First-principles data

formula & symmetry & system & measured & functional & remark & result \\
\hline
SrFeP & #129 & - & - & r2SCAN+rVV10 & - & magnetic moment per atom 0.00 μB per atom \\
NaZnF3 & Pnma & - & formation enthalpy -1344 kJ/mol (powder, 298 K, solution calorimetry in nitric acid) & r2SCAN & - & formation enthalpy -2.77 eV/atom \\
Ba3PbBi6Se13 & #11 & - & - & r2SCAN+rVV10 & - & electric field gradient V_zz at Pb 3.48 ×10²¹ V/m²; Pb-site field-gradient asymmetry parameter 0.16 \\
Mg2HgTe3 & Cc & wavelength: 355, thickness: 2000, diameter: 80, bias: 5, gap: HSE06, bands: semilocal, electron mobility: 380 & - & HSE06, with r2SCAN's spin-orbit correction & with an input set by hand & theoretical band gap energy E_g of the photodiode material 1.78 eV \\
kyanite (Al2SiO5) & - & - & - & TASK & - & TASK-calculated energy separation between the lowest direct gap and the fundamental gap 0.11 eV \\
TaIrS4 & #31 & - & - & r2SCAN+rVV10 & - & density of states effective mass of holes 3.2 m₀; hole effective density of states (Nv) at 300 K 1.5e+20 cm^-3; valence-band separation E_v1 − E_v2 0.00 eV \\
CsKAgI3 & P21/m & - & - & r2SCAN+rVV10 & - & cesium 5p occupation number per atom 6.0; occupied Cs 5p band center relative to the valence band maximum -7.33 eV; potassium 3p occupation number per atom 6.0; occupied K 3p band center relative to the valence band maximum -12.48 eV; silver 4d occupation number per atom 9.9; occupied Ag 4d band center relative to the valence band maximum -2.76 eV \\
Sc13Ga2 & P-1 & - & - & r2SCAN & - & interstitial electron count per f.u. 1.07 \\
scheelite-type scandium vanadate & #88 & native O interstitial (O_i) & - & r2SCAN with HSE06 band edges & - & number of unpaired electrons in the +2 charge state 0.00; number of unpaired electrons in the +1 charge state 1; number of unpaired electrons in the 0 charge state 0.00; number of unpaired electrons in the -2 charge state 0.00 \\
TaMo3BeB3 & Amm2 & - & - & r2SCAN & - & N(E_F) with SOC 0.41 per eV per atom \\
CaFeOSe & #36 & (130) surface plane, O termination above Fe & - & r2SCAN & - & surface energy per unit area 0.47 J m⁻² \\
Sr2Ga3Sn & Fmmm & - & - & r2SCAN, for the best-conducting or the mean polarisation & above a zero of ε1 at 0.33 eV that is too damped to count & energy of the first plasmon for the polarisation of highest conductivity or averaged over polarisations 11.93 eV \\
Co3Ni13 & #38 & - & - & r2SCAN & - & slope of ln(magnetic moment) vs. ln(volume) 0.66; bulk modulus B 219 GPa \\
Tl2AgPdF6 & #87 & - & - & r2SCAN & - & ρ × λ (worst axis) 68.4 ×10⁻¹⁶ Ω m²; transport spin polarization P_t 100 % \\
Er2Al3Si2 & #12 & - & - & r2SCAN & - & bulk modulus B_0 96 GPa \\
CuInGeSe4 & #82 & H in an interstitial position (H_i), in the growth that favours it most & - & r2SCAN+rVV10 with HSE06 band edges & - & formation energy at the VBM for charge state +1 0.63 eV; formation energy at the VBM for charge state 0 2.03 eV; formation energy at the VBM for charge state -1 2.97 eV \\